Compound  Symmetry  Theory  Result  experiment
tetragonal CaCuF$_4$  #140  HSE06  sizes of the largest moments within atomic spheres (Cu) 0.82 μB  -
trigonal NiFe$_2$Br$_6$Cl$_2$  #147  HSE06  sizes of the largest moments within atomic spheres (Fe) 3.83 μB; sizes of the largest moments within atomic spheres (Ni) 1.60 μB; sizes of the largest moments within atomic spheres (Cl) 0.20 μB  -
monoclinic Na$_2$SrUBr$_8$  #10  HSE06  sizes of the largest moments within atomic spheres (U) 1.94 μB  -
CsMnP4O12  P21  HSE06  sizes of the largest moments within atomic spheres (Mn) 3.35 μB  -
trigonal NiGaTeO$_6$  #163  HSE06  sizes of the largest moments within atomic spheres (Ni) 1.78 μB; sizes of the largest moments within atomic spheres (O) 0.42 μB  -
orthorhombic Al$_2$CrO$_5$  #63  HSE06  sizes of the largest moments within atomic spheres (Cr) 1.62 μB  -
cubic Fr$_2$CrI$_6$  #225  HSE06  sizes of the largest moments within atomic spheres (Cr) 3.19 μB  -
FePdBr4  I-4  HSE06  sizes of the largest moments within atomic spheres (Fe) 3.56 μB  -
monoclinic SrNb(PO$_4$)$_2$  #12  HSE06  sizes of the largest moments within atomic spheres (Nb) 0.47 μB  -
monoclinic BaNiNpO$_6$  #5  HSE06  sizes of the largest moments within atomic spheres (Ni) 0.89 μB  -
monoclinic RbTlNiBr$_4$  #11  HSE06  sizes of the largest moments within atomic spheres (Ni) 1.65 μB  -
cubic CsNa$_4$Ag$_3$F$_{12}$  #204  HSE06  sizes of the largest moments within atomic spheres (Ag) 0.42 μB  -
orthorhombic K$_2$IrS$_2$  #71  HSE06  sizes of the largest moments within atomic spheres (Ir) 0.55 μB; sizes of the largest moments within atomic spheres (S) 0.10 μB  -
monoclinic Tl$_2$VF$_6$  #12  HSE06  sizes of the largest moments within atomic spheres (V) 0.78 μB  -
monoclinic Bi$_4$Ta$_3$O$_{14}$  #15  HSE06  sizes of the largest moments within atomic spheres (O) 0.13 μB  -
potassium barium ruthenium oxide (KBaRu₂O₈)  C2/m, no. 12  HSE06  sizes of the largest moments within atomic spheres (Ru) 0.62 μB; sizes of the largest moments within atomic spheres (O) 0.14 μB  -
Cs2KYbBr6  Fm-3m  HSE06  sizes of the largest moments within atomic spheres (Yb) 0.98 μB  -
rhombohedral Tl$_2$MnCr$_3$F$_{12}$  #166  HSE06  sizes of the largest moments within atomic spheres (Mn) 4.27 μB; sizes of the largest moments within atomic spheres (Cr) 2.69 μB  -
monoclinic NaPbPdO$_4$  #15  HSE06  sizes of the largest moments within atomic spheres (Pd) 0.56 μB; sizes of the largest moments within atomic spheres (O) 0.17 μB  -
Mn2CrSbO6  P21/c  HSE06  sizes of the largest moments within atomic spheres (Mn) 4.22 μB; sizes of the largest moments within atomic spheres (Cr) 2.46 μB  ordered moment = 4.8 μB (for Mn, 2 K, neutron powder diffraction), ordered moment = 2.7 μB (for Cr, 2 K, neutron powder diffraction)
Ru3Se8  R-3  HSE06  sizes of the largest moments within atomic spheres (Ru) 0.49 μB  -
MoOBr3  P21/c  HSE06  sizes of the largest moments within atomic spheres (Mo) 0.40 μB  -
tetragonal Sr$_2$RuNbO$_6$  #87  HSE06  sizes of the largest moments within atomic spheres (Ru) 0.63 μB  -
rhombohedral Ag$_3$PdCl$_8$  #166  HSE06  sizes of the largest moments within atomic spheres (Ag) 0.19 μB; sizes of the largest moments within atomic spheres (Cl) 0.15 μB  -
orthorhombic NiPd(NH$_3$)$_4$(C$_2$O$_4$)$_2$·4H$_2$O  #23  HSE06  sizes of the largest moments within atomic spheres (Ni) 1.73 μB  -
NASICON-type Na$_4$Fe$_2$(PO$_4$)$_3$  -  HSE06  sizes of the largest moments within atomic spheres (Fe) 3.82 μB  -
GdCrSO6  P-31c  HSE06  sizes of the largest moments within atomic spheres (Gd) 6.88 μB; sizes of the largest moments within atomic spheres (Cr) 2.40 μB  -
triclinic KNa$_2$BaFeTi$_3$Si$_4$O$_{18}$  #1  HSE06  sizes of the largest moments within atomic spheres (Fe) 3.94 μB; sizes of the largest moments within atomic spheres (O) 0.17 μB  -
KCrUO6  P21/c  HSE06  sizes of the largest moments within atomic spheres (Cr) 0.81 μB; sizes of the largest moments within atomic spheres (O) 0.12 μB  -
ordered CeI₀.₅Cl₂.₅  Pm, monoclinic  HSE06  sizes of the largest moments within atomic spheres (Ce) 0.99 μB  -
monoclinic TiCl$_3$  #15  HSE06  sizes of the largest moments within atomic spheres (Ti) 0.81 μB  -
monoclinic KFeP$_2$O$_7$  #14  HSE06  sizes of the largest moments within atomic spheres (Fe) 4.09 μB  -